Calculated properties

## Y3NiZn2Al3 (space group P-62m, hexagonal)
PBEsol+DMFT results
electronic heat capacity coefficient γ: 14.436 mJ/(mol K²)

## TiOsTe (space group F-43m, cubic)
PET-OMAD-S (machine-learned potential) results
lowest optical phonon at the zone centre (negative if imaginary): 170.4 cm⁻¹
mean linear thermal expansion coefficient at 300 K: 3.355 10⁻⁶/K
mean Grüneisen parameter at 300 K: 0.827
heat capacity at constant pressure at 300 K: 70.89 J/(mol K)
entropy at 298.15 K: 103.56 J/(mol K)

## NbS2 (space group R-3m)
PBEsol+DMFT results
electronic heat capacity coefficient γ: 5.145 mJ/(mol K²)
observed: NbS2 (P63/mmc): Sommerfeld coefficient = 18.39 mJ/(mol K²) (below 10 K, from the heat capacity, on a polycrystal)

## amorphous Ta-Lu-Si-O (cation ratio Ta:Lu:Si = 59:22:19)
r2SCAN+rVV10 results
remark: a learned potential made the glass
vibrational entropy at 300 K: 2.41 k_B per atom
zero-point energy: 75.4 meV/atom

## VS2 (vanadium disulfide) (space group P63/mmc, hexagonal)
PBEsol+DMFT results
electronic heat capacity coefficient γ: 11.160 mJ/(mol K²)

## SrNi4O8 (space group R-3m)
r2SCAN+U results
vibrational entropy (50 K): 12 J/(mol K)
vibrational entropy (100 K): 42 J/(mol K)
vibrational entropy (200 K): 120 J/(mol K)
vibrational entropy (298 K): 199 J/(mol K)
vibrational entropy (600 K): 385 J/(mol K)
vibrational entropy (1000 K): 541 J/(mol K)

## BaMgNi5P2 (space group P4/mmm, tetragonal), -0.5% uniaxial strain along [110]
PBEsol+DMFT results
electronic heat capacity coefficient γ: 19.071 mJ/(mol K²)

## La5CoAu2 (space group Pbam)
PBEsol+DMFT results
electronic heat capacity coefficient γ: 23.952 mJ/(mol K²)

## V3Rh2Pt (space group Imma, orthorhombic)
DFT-r2SCAN results
energy above hull: 26 meV/atom
cohesive energy: 5.59 eV/atom
states at Fermi level: 0.79 per eV per atom
unenhanced Sommerfeld coefficient: 11.16 mJ/(mol K²)
density: 11.17 g/cm³
formation energy with spin-orbit coupling: -0.494 eV/atom

## BaAu4In2 (space group I4/mmm, tetragonal)
DFT-r2SCAN results
energy above hull: 51 meV/atom
cohesive energy: 3.42 eV/atom
states at Fermi level: 0.31 per eV per atom
unenhanced Sommerfeld coefficient: 5.18 mJ/(mol K²)
density: 12.18 g/cm³
formation energy with spin-orbit coupling: -0.484 eV/atom

## Ti2NiPd (space group Pm, monoclinic)
DFT-r2SCAN results
energy above hull: 62 meV/atom
cohesive energy: 4.95 eV/atom
states at Fermi level: 0.86 per eV per atom
unenhanced Sommerfeld coefficient: 8.08 mJ/(mol K²)
density: 7.48 g/cm³

## amorphous IGTO (Sn:In:Ga = 60:26:14)
r2SCAN+rVV10 results
remark: a learned potential made the glass
vibrational entropy at 300 K: 2.42 k_B per atom
zero-point energy: 67.3 meV/atom